Task: estimate the r²SCAN+rVV10 result for ThAg2Cs2S4 (C2/m).
Answer: energy above hull (E_hull) 0.0 meV per atom, cohesive energy per atom 4.35 eV per atom, mass density 5.62 g/cm³ and E_form (SOC) -1.401 eV per atom

Q: What does an optimally tuned hybrid (PBE-based) give for TiGe7Si8S32 (P-4)?
A: The optimally tuned short-range exact-exchange fraction is 28.5 % and the quadratic spread of the Wannier function used to tune the functional is 2.12 Å².

Task: estimate the r²SCAN result for CuY4SeS2 (P2/m).
Answer: mean atomic volume 22.4 Å³ per atom

Q: What does r²SCAN+rVV10 give for Ga2NiSe4 (P-3m1) (at 300 K)?
A: The median group velocity v_g of the heat carriers in the most thermally resistive direction is 1.3 km s⁻¹ and the median phonon scattering time for heat-carrying modes in the direction of poorest heat conduction is 150 ps.

Task: estimate the r²SCAN result for copper(II) tantalate (Immm).
Answer: band-gap shift per unit pressure 0.5 meV/GPa, calculated derivative of the band gap with respect to ln V -0.09 eV, calculated volume deformation potential of the minimum direct band gap 0.12 eV, volume dependence of the magnetic moment, ∂ln m/∂ln V 0.17 and modulus of hydrostatic compression 204 GPa

Q: What does r²SCAN give for FeMn3Zr2 (Ama2)?
A: The worst-axis ρ_0λ is 41.0 ×10⁻¹⁶ Ω m².

Task: estimate the r²SCAN result for a substitutional manganese impurity at the chromium site in PdPt2Cr (P4/mmm) (1 in 8).
Answer: DOS near E_F (about ±0.4 eV) 1.121 states/eV per atom, spin polarization near the Fermi level 40.26 % and maximum local spin moment 4.202 μB

Task: estimate the r²SCAN result for IrTi (Amm2).
Answer: reflectance trough wavelength 500 nm and minimum reflectance of the dip 52 %

Task: estimate the r²SCAN result for chromium disilicide (Fddd).
Answer: energy above hull (E_hull) 63 meV per atom, cohesive energy per atom 4.48 eV per atom and mass density 5.18 g/cm³
As measured, CrSi2 (C40, P6222) has a density of 4910 kg/m³, or 4.91 g/cm³.

Q: What does r²SCAN give for InCd2AgS4(110) (Pmn21)?
A: The specific surface energy is 0.35 J/m².

Task: estimate the r²SCAN result for Rh2Se3 (R-3c).
Answer: N(E_F) 0.055 per eV per atom

Task: estimate the r²SCAN result for Ca2OsH6 (Fm-3m).
Answer: average on-site harmonic force constant for calcium 93 N/m, average on-site harmonic force constant for osmium 531 N/m and average on-site harmonic force constant for hydrogen 89 N/m

Q: What does r²SCAN give for Ga2Mg5Ba (Immm) (remark: metallic, and in good metals electrons carry most of the heat)?
A: The Pugh's ratio B/G is 1.45, the longitudinal wave speed c_L is 4.79 km s⁻¹, the transverse speed of sound is 2.87 km s⁻¹, the Debye sound velocity v_D is 3.17 km s⁻¹, the Debye temperature is 323 K and the κ_ph,min is 0.68 W/(m K).

Q: What does r²SCAN+U give for Co4YbBaO7 (Cc)?
A: The number of electrons in occupied 3d states per Co atom is 7.1, the VBM-referenced center of mass of the occupied Co 3d partial DOS is -3.29 eV, the number of electrons in occupied 2p states per O atom is 5.2 and the VBM-referenced center of mass of the occupied O 2p partial DOS is -3.33 eV.

Q: What does HSE06 + spin-orbit coupling give for ordered Hg0.5Cd0.5Te (I-42d)?
A: The equilibrium electron-hole pair density of the undoped crystal at 300 K is 1.7e+14 per cm³, the equilibrium electron-hole pair density of the undoped crystal at 600 K is 5.7e+16 per cm³ and the equilibrium electron-hole pair density of the undoped crystal at 900 K is 5.4e+17 per cm³.

Task: estimate the r²SCAN result for Nb5Si (Cmmm).
Answer: ε″ (interband, 0.5 eV) 114, ε″ (interband, 0.75 eV) 73, ε″ (interband, 1 eV) 53, ε″ (interband, 1.25 eV) 49, ε″ (interband, 1.5 eV) 49 and ε″ (interband, 2 eV) 26

Q: What does M06-HF give for C40 tungsten silicide (+1.6% uniaxial strain along [11-20])?
A: The calculated minimum direct band gap is 5.817 eV.

Q: What does r²SCAN give for a self-trapped electron in AgZnVO4 (I-4)?
A: The polaron self-trapping energy is 0.17 eV, the trap level below the conduction band edge is 0.66 eV and the distortion energy E_dist is 0.49 eV.

Q: What does r²SCAN+U+rVV10 shifted to the HSE06 gap give for MnScCl6 (C2)?
A: The long-wavelength limit of the optical refractive index n_∞ is 2.01, the high-frequency dielectric constant is 4.03, the n at 589 nm is 2.10, the birefringence in the long-wavelength limit is 0.160, the birefringence Δn at 589 nm is 0.340 and the lowest photon energy with direct absorption coefficient α_dir ≥ 1 μm⁻¹ is 1.61 eV.

Q: What does r²SCAN+rVV10 give for a film of P6/mmm YSi2 (10-11) on I4/mmm Ba2SnO4 (001), fit 2 (remark: this method failed a lab check: work of separation)?
A: The W_sep is 0.655 J/m².

Task: estimate the LDA result for D019 Ir3Mo.
Answer: mean atomic volume 14.1 Å³ per atom
Measurements on it find a volume of 14.29 Å³/atom (diffraction).

Task: estimate the optPBE-vdW result for Hg4ZnSTe4 (Imm2).
Answer: mean atomic volume 33.6 Å³ per atom

Task: estimate the r²SCAN result for Sc2Ir (Fd-3m).
Answer: N(E_F) 1.08 per eV per atom

Q: What does HSE06 give for alpha-dizirconium oxide phosphate?
A: The high-frequency dielectric constant is 3.07, the index of refraction is 1.75, the birefringence magnitude is 0.033, the electronic zero-frequency reflectivity R(0) is 0.075 and the electronic polarizability α_e is 16.9 Å³ per formula unit.

Q: What does r²SCAN give for Li2AgPaSe4 (P2/m)?
A: The mean Bader effective charge Q_B of Li is 0.90 e, the mean Bader effective charge Q_B of Ag is 0.40 e, the mean Bader effective charge Q_B of Pa is 2.17 e and the mean Bader effective charge Q_B of Se is -1.10 e.

Q: What does HSE06 give for MnZnF6 (R-3)?
A: The calculated minimum vertical gap between the valence and conduction bands is 4.82 eV.

Q: What does r²SCAN+rVV10 with HSE06 band edges give for a Pnma SnSe (100)/F-43m InSb (111)A junction?
A: The VBO (film relative to the substrate) is -0.498 eV.

Q: What does r²SCAN give for Ru2CrMg (P4/mmm)?
A: The magnetic moment per atom is 0.00 μB per atom.

Task: estimate the r²SCAN+U result for CuYF5 (C2/c).
Answer: energy above hull (E_hull) 57 meV per atom and mass density 4.07 g/cm³

Q: What does r²SCAN give for ZrHf2B6 (P6/mmm)?
A: The elastic shear modulus is 249 GPa and the Young's modulus E is 561 GPa.

Task: estimate the r²SCAN with the coupling to phonons result for Sc5ZrN4 (C2/m).
Answer: linear specific heat coefficient γ_el (r2SCAN, incl. any SOC correction) 8.13 mJ/(mol K²)

Task: estimate the r²SCAN+rVV10 result for Ni2VS3 (P21/m).
Answer: elastic shear modulus 26.4 GPa, Young's modulus E 65.9 GPa, Poisson's ratio (μ) 0.25, mass density 4.55 g/cm³, modulus of hydrostatic compression 35.2 GPa and universal anisotropy factor A_U 5.5